PBEsol+DMFT run on NiPdO2 in R-3m, rhombohedral, +0.5% biaxial strain parallel to (0001) finished: coefficient of the T-linear term in the electronic heat capacity = 27.036 mJ/(mol K²)
r²SCAN run on VCr2Se4 in C2/m, monoclinic finished: CV at 50 K = 39.9 J/(mol K), CV at 100 K = 102.9 J/(mol K), CV at 200 K = 149.8 J/(mol K), CV at 298 K = 163.1 J/(mol K), CV at 600 K = 171.5 J/(mol K), CV at 1000 K = 173.6 J/(mol K)
PBEsol+DMFT run on CrTa3Zr2 in R-3m, rhombohedral, uniaxial [1-100] strain of -1.2% finished: coefficient of the T-linear term in the electronic heat capacity = 27.504 mJ/(mol K²)
r2SCAN+rVV10 run on amorphous Zr0.61Al0.39O1.8 (remark: a learned potential made the glass) finished: vibrational entropy (300 K) = 2.00 k_B per atom, zero-point energy (ZPE) = 76.4 meV per atom
PBEsol run on aluminium sulphide (Al2S3) in Imm2, orthorhombic finished: min. optical phonon freq. at Γ (imag. as negative) = 84.85 cm-1, mean linear expansion coefficient α at 300 K = 8.064 10⁻⁶/K, Grüneisen constant γ at 300 K = 0.475, Cp at 300 K = 105.35 J/(mol K), S(298.15 K) = 121.50 J/(mol K); vs measured: Al2S3 (P61): heat capacity = 105.1 J/(mol K) (298.15 K, evaluated compilation), standard entropy = 116.9 J/(mol K) (298.15 K, evaluated compilation)
r²SCAN run on RuAl5 in I4/mcm finished: energy above the ground-state hull = 59 meV per atom, atomization energy per atom = 4.39 eV atom⁻¹, total DOS at the Fermi energy = 0.42 per eV per atom, bare linear specific-heat coefficient γb = 5.94 mJ/(mol K²), ρ = 3.95 g cm⁻³
r2SCAN+rVV10 run on amorphous Li2O-B2O3 (molar ratio 24.7:75.3) (remark: a learned potential made the glass) finished: vibrational entropy (300 K) = 1.48 k_B per atom, zero-point energy (ZPE) = 122 meV per atom
r2SCAN+U run on Ce3NaBr8 in R-3m, rhombohedral finished: energy above the ground-state hull = 70 meV per atom, total DOS at the Fermi energy = 0.75 per eV per atom, bare linear specific-heat coefficient γb = 21.2 mJ/(mol K²), ρ = 4.14 g cm⁻³
a learned potential, quasi-harmonic to first order, at constant pressure, without any electrons' part, on a structure that the potential relaxed and DFT didn't run on molybdenum triboride (MoB3) in R-3m, rhombohedral finished: MLIP-predicted specific heat at constant pressure at 300 K = 58.8 J/(mol K)
r²SCAN run on Al4Sr7Ge9 in Fmm2, orthorhombic finished: energy above the ground-state hull = 38 meV per atom, atomization energy per atom = 3.66 eV atom⁻¹, total DOS at the Fermi energy = 0.37 per eV per atom, bare linear specific-heat coefficient γb = 17.4 mJ/(mol K²), ρ = 4.37 g cm⁻³
r²SCAN run on Gd3Co11B4 in P6/mmm finished: energy above the ground-state hull = 35 meV per atom, atomization energy per atom = 5.20 eV atom⁻¹, total DOS at the Fermi energy = 0.60 per eV per atom, bare linear specific-heat coefficient γb = 25.6 mJ/(mol K²), ρ = 9.01 g cm⁻³
r2SCAN+rVV10 run on amorphous Zr0.88Y0.12Ox (remark: a learned potential made the glass) finished: vibrational entropy (300 K) = 2.27 k_B per atom, zero-point energy (ZPE) = 67.4 meV per atom
r²SCAN run on Ag2Sr in P6/mmm, hexagonal finished: energy above the ground-state hull = 15 meV per atom, atomization energy per atom = 2.78 eV atom⁻¹, total DOS at the Fermi energy = 0.37 per eV per atom, bare linear specific-heat coefficient γb = 2.58 mJ/(mol K²), ρ = 6.30 g cm⁻³
r²SCAN run on silver aluminum disulfide (AgAlS2) in Pna2_1, orthorhombic finished: vibrational entropy S_vib at T = 50 K = 20.8 J/(mol K), vibrational entropy S_vib at T = 100 K = 47.2 J/(mol K), vibrational entropy S_vib at T = 200 K = 91.6 J/(mol K), vibrational entropy S_vib at T = 298 K = 124.8 J/(mol K), vibrational entropy S_vib at T = 600 K = 189.6 J/(mol K), vibrational entropy S_vib at T = 1000 K = 239.2 J/(mol K)
r2SCAN+rVV10 run on triniobium octachloride (Nb3Cl8) in P-3m1, trigonal finished: CV at 50 K = 50 J/(mol K), CV at 100 K = 134 J/(mol K), CV at 200 K = 220 J/(mol K), CV at 298 K = 248 J/(mol K), CV at 600 K = 267 J/(mol K), CV at 1000 K = 272 J/(mol K)
r²SCAN run on Mo2Pd8Cu in C2/m finished: energy above the ground-state hull = 29 meV per atom, atomization energy per atom = 4.42 eV atom⁻¹, total DOS at the Fermi energy = 0.79 per eV per atom, bare linear specific-heat coefficient γb = 20.6 mJ/(mol K²), ρ = 11.38 g cm⁻³